Calculated properties

We ran HSE06 on a (10-10) film of TiTaAl (about 8 Å thick, with Cd for the outermost Al) and found that its calculated band gap is 0.00 eV.
When NiSe2Cl [C2/m] is calculated with HSE06, the calculated band gap is 0.00 eV.
As measured, TiSi2 (face-centred orthorhombic, Fddd) has a band gap of 0 eV (a metal, no gap). When C40 titanium disilicide [P6222] is calculated with PBEsol+DMFT, the calculated band gap is 0.00 eV.
When tetragonal Tl4HgCl4 [I4/m] is calculated with HSE06, the calculated band gap is 2.63 eV.
When monoclinic Ba2P7Cl [P21/m] is calculated with HSE06, the calculated band gap is 2.19 eV.
When HfS2 (P-3m1) is measured, the band gap is 2.06 eV (an indirect gap, at 20 K, by optical transmittance and thermoreflectance, on a single crystal). We ran HSE06+D3(BJ) on 1T-HfS2 [P-3m1] (+1.5% biaxial strain in the (0001) plane) and found that its calculated band gap is 1.65 eV.
When orthorhombic EuGa2Se4 [Fddd] is calculated with PBE, the calculated band gap is 0.15 eV.
In experiments on GdMnO3 (Pnma), the optical gap is 1.2 eV (roughly, taken as an indirect gap, at an unstated temperature, from a Tauc plot of absorption, on a sol-gel sample). We ran rev-vdW-DF2 on perovskite gadolinium manganite and found that its calculated band gap is 0.00 eV.
We ran PBE+D3 on scheelite-type SrMoO4 [I41/a] and found that its calculated band gap is 3.71 eV.
We ran r2SCAN on rhombohedral KTlI2 [R3m] (uniaxial [11-20] strain of +3%) and found that its calculated band gap is 3.26 eV.
We ran HSE06 on monoclinic CsCuS3 [C2/c] and found that its calculated band gap is 1.89 eV.
We ran HSE06 on monoclinic MgCdAlSi2N5 [P21] and found that its calculated band gap is 3.93 eV.
When monoclinic Y2CdCl8 [C2/m] is calculated with r2SCAN+rVV10, the calculated band gap is 4.16 eV.
We ran HSE06 on tetragonal Ba5Sc2Hf2O11F2 [I4/mmm] and found that its calculated band gap is 5.21 eV.
We ran B1WC on orthorhombic Li2Ba2BiSb [Imma] and found that its calculated band gap is 0.92 eV.
We ran HSE06 on tetragonal K3ZnBr5 [I4/mcm] and found that its calculated band gap is 4.71 eV.